DFT results

Within PET-OMAD-S (machine-learned potential), half-Heusler MgPtSb [F-43m] is found to have a mean coefficient of linear thermal expansion at T = 300 K of 13.23 ppm/K, a Grüneisen parameter at 300 K of 1.978, an isobaric heat capacity Cp at T = 300 K of 72.75 J/(mol K) and a third-law entropy at 298.15 K of 109.86 J/(mol K). Within PET-OMAD-S (machine-learned potential), MgCdAs4 [F222] is found to have a mean coefficient of linear thermal expansion at T = 300 K of 6.817 ppm/K, a Grüneisen parameter at 300 K of 0.466, an isobaric heat capacity Cp at T = 300 K of 142.02 J/(mol K) and a third-law entropy at 298.15 K of 226.50 J/(mol K). zinc-blende AlAs [F-43m, cubic] (at 6 GPa) was studied in PET-OMAD-S (machine-learned potential), where its mean coefficient of linear thermal expansion at T = 300 K equals 1.045 ppm/K, its Grüneisen parameter at 300 K equals 0.175, its isobaric heat capacity Cp at T = 300 K equals 43.32 J/(mol K) and its third-law entropy at 298.15 K equals 55.34 J/(mol K). Experimentally, AlAs (F-43m) at ambient pressure has a Grüneisen parameter of 0.66 (high-temperature value, thermal expansion) and a heat capacity of 43.2 J/(mol K) (300 K, handbook value). Experimentally, AlAs (cubic, F-43m) at ambient pressure has a standard entropy of 60.2 J/(mol K) (298 K). Experimentally, AlAs (sphalerite, F-43m) at ambient pressure has a linear thermal expansion coefficient of 5.2 10⁻⁶/K (300 to 1100 K, mean, from lattice parameter data). Within LDA, rock-salt NaBr [Fm-3m, cubic] is found to have a mean coefficient of linear thermal expansion at T = 300 K of 34.06 ppm/K, a Grüneisen parameter at 300 K of 1.649, an isobaric heat capacity Cp at T = 300 K of 50.78 J/(mol K) and a third-law entropy at 298.15 K of 82.36 J/(mol K). Measurements on it find a linear thermal expansion coefficient of 41.9 10⁻⁶/K (NaCl structure, 300 K, dilatometer), a Grüneisen parameter of 1.55 (expansion), a heat capacity of 51.4 J/(mol K) (298 K) and a standard entropy of 86.8 J/(mol K) (298.15 K, evaluated compilation). M'-LuTaO4 was studied in r2SCAN, where its mean coefficient of linear thermal expansion at T = 300 K equals 9.765 ppm/K, its Grüneisen parameter at 300 K equals 1.480, its isobaric heat capacity Cp at T = 300 K equals 114.84 J/(mol K) and its third-law entropy at 298.15 K equals 119.64 J/(mol K). Within PET-OMAD-S (machine-learned potential), Cu2InBSe4 [I-4, tetragonal] is found to have a mean coefficient of linear thermal expansion at T = 300 K of 8.316 ppm/K, a Grüneisen parameter at 300 K of 0.986, an isobaric heat capacity Cp at T = 300 K of 182.96 J/(mol K) and a third-law entropy at 298.15 K of 272.56 J/(mol K). Within PET-OMAD-S (machine-learned potential), ScInNb2O8 [P2] is found to have a mean coefficient of linear thermal expansion at T = 300 K of 4.205 ppm/K, a Grüneisen parameter at 300 K of 0.772, an isobaric heat capacity Cp at T = 300 K of 229.9 J/(mol K) and a third-law entropy at 298.15 K of 222.4 J/(mol K). ordered Si0.5Ge0.5C [P-4m2, tetragonal] was studied in r2SCAN, where its mean coefficient of linear thermal expansion at T = 300 K equals 2.842 ppm/K, its Grüneisen parameter at 300 K equals 0.802, its isobaric heat capacity Cp at T = 300 K equals 29.70 J/(mol K) and its third-law entropy at 298.15 K equals 21.96 J/(mol K). Within PBEsol, cubic TaC is found to have a mean coefficient of linear thermal expansion at T = 300 K of 5.157 ppm/K, a Grüneisen parameter at 300 K of 1.916, an isobaric heat capacity Cp at T = 300 K of 37.22 J/(mol K) and a third-law entropy at 298.15 K of 40.70 J/(mol K). Experimentally, TaC (Fm-3m) has a linear thermal expansion coefficient of 6.04 10⁻⁶/K (B1), a heat capacity of 36.8 J/(mol K) (B1, 298 K) and a standard entropy of 42.37 J/(mol K) (298 K). Within PBEsol, RuPt3 [Pm-3m, cubic] is found to have a mean coefficient of linear thermal expansion at T = 300 K of 7.897 ppm/K, a Grüneisen parameter at 300 K of 2.528, an isobaric heat capacity Cp at T = 300 K of 101.76 J/(mol K) and a third-law entropy at 298.15 K of 149.72 J/(mol K). Mn3Fe [Pm-3m, cubic] was studied in PBEsol, where its mean coefficient of linear thermal expansion at T = 300 K equals 9.023 ppm/K, its Grüneisen parameter at 300 K equals 2.178, its isobaric heat capacity Cp at T = 300 K equals 97.84 J/(mol K) and its third-law entropy at 298.15 K equals 112.80 J/(mol K). Within PBEsol, ordered SiTe1.5S0.5 [C2, monoclinic] is found to have a mean coefficient of linear thermal expansion at T = 300 K of 12.05 ppm/K, a Grüneisen parameter at 300 K of 0.475, an isobaric heat capacity Cp at T = 300 K of 67.92 J/(mol K) and a third-law entropy at 298.15 K of 110.40 J/(mol K). Na2Cs [P63/mmc, hexagonal] was studied in PBEsol (remark: doubtful), where its mean coefficient of linear thermal expansion at T = 300 K equals 60.63 ppm/K, its Grüneisen parameter at 300 K equals 1.112, its isobaric heat capacity Cp at T = 300 K equals 80.13 J/(mol K) and its third-law entropy at 298.15 K equals 174.27 J/(mol K). CaSeO4 [I41/a] was studied in PBEsol, where its mean coefficient of linear thermal expansion at T = 300 K equals 14.20 ppm/K, its Grüneisen parameter at 300 K equals 1.436, its isobaric heat capacity Cp at T = 300 K equals 113.58 J/(mol K) and its third-law entropy at 298.15 K equals 114.78 J/(mol K). RhAu3 [Pm-3m, cubic] was studied in PBEsol, where its mean coefficient of linear thermal expansion at T = 300 K equals 11.86 ppm/K, its Grüneisen parameter at 300 K equals 2.752, its isobaric heat capacity Cp at T = 300 K equals 102.48 J/(mol K) and its third-law entropy at 298.15 K equals 171.00 J/(mol K). Within PET-OMAD-S (machine-learned potential), tetragonal SrMoO4 is found to have a mean coefficient of linear thermal expansion at T = 300 K of 12.52 ppm/K, a Grüneisen parameter at 300 K of 1.157, an isobaric heat capacity Cp at T = 300 K of 117.24 J/(mol K) and a third-law entropy at 298.15 K of 138.12 J/(mol K). Measurements on SrMoO4 (I41/a) find a linear thermal expansion coefficient of 11.5 10⁻⁶/K (powder, 298 to 1273 K, high-temperature X-ray diffraction), a Grüneisen parameter of 0.995 (298 K, Hill average from single-crystal elastic constants, ultrasonic pulse), a heat capacity of 116.7 J/(mol K) (298.15 K, low-temperature calorimetry) and a standard entropy of 128.9 J/(mol K) (tetragonal, 298 K). TiGaN2 [P4/mmm, tetragonal] was studied in r2SCAN, where its mean coefficient of linear thermal expansion at T = 300 K equals 9.951 ppm/K, its Grüneisen parameter at 300 K equals 2.115, its isobaric heat capacity Cp at T = 300 K equals 80.44 J/(mol K) and its third-law entropy at 298.15 K equals 74.28 J/(mol K). YTi2Al9 [P-3m1] was studied in PET-OMAD-S (machine-learned potential), where its mean coefficient of linear thermal expansion at T = 300 K equals 13.66 ppm/K, its Grüneisen parameter at 300 K equals 1.642, its isobaric heat capacity Cp at T = 300 K equals 273.8 J/(mol K) and its third-law entropy at 298.15 K equals 294.5 J/(mol K). C11b FeAl2 was studied in r2SCAN, where its mean coefficient of linear thermal expansion at T = 300 K equals 8.276 ppm/K, its Grüneisen parameter at 300 K equals 1.470, its isobaric heat capacity Cp at T = 300 K equals 63.03 J/(mol K) and its third-law entropy at 298.15 K equals 57.24 J/(mol K). As measured, FeAl2 (phase not stated) has a linear thermal expansion coefficient of 11.2 10⁻⁶/K (293 K). Within PET-OMAD-S (machine-learned potential), La3YSe4 [Pm-3m, cubic] is found to have a mean coefficient of linear thermal expansion at T = 300 K of 16.30 ppm/K, a Grüneisen parameter at 300 K of 2.052, an isobaric heat capacity Cp at T = 300 K of 199.04 J/(mol K) and a third-law entropy at 298.15 K of 324.72 J/(mol K). ordered CaMg1.5Cd0.5Sb2 [Cm, monoclinic] was studied in PET-OMAD-S (machine-learned potential), where its mean coefficient of linear thermal expansion at T = 300 K equals 16.45 ppm/K, its Grüneisen parameter at 300 K equals 1.406, its isobaric heat capacity Cp at T = 300 K equals 121.65 J/(mol K) and its third-law entropy at 298.15 K equals 193.25 J/(mol K). Within PBEsol, chalcopyrite CuInSe2 is found to have a mean coefficient of linear thermal expansion at T = 300 K of 6.625 ppm/K, a Grüneisen parameter at 300 K of 0.760, an isobaric heat capacity Cp at T = 300 K of 95.96 J/(mol K) and a third-law entropy at 298.15 K of 158.72 J/(mol K). Experimentally, CuInSe2 (I-42d) has a linear thermal expansion coefficient of 6.6 10⁻⁶/K and a standard entropy of 158.2 J/(mol K) (298.15 K, adiabatic calorimetry). Within r2SCAN, ordered Ge0.5Si0.5O2 [C2221, orthorhombic] is found to have a mean coefficient of linear thermal expansion at T = 300 K of 13.70 ppm/K, a Grüneisen parameter at 300 K of 0.419, an isobaric heat capacity Cp at T = 300 K of 48.48 J/(mol K) and a third-law entropy at 298.15 K of 50.61 J/(mol K). Ru4Al3Sn [Im-3m, cubic] was studied in PET-OMAD-S (machine-learned potential), where its mean coefficient of linear thermal expansion at T = 300 K equals 8.398 ppm/K, its Grüneisen parameter at 300 K equals 1.906, its isobaric heat capacity Cp at T = 300 K equals 184.16 J/(mol K) and its third-law entropy at 298.15 K equals 217.92 J/(mol K).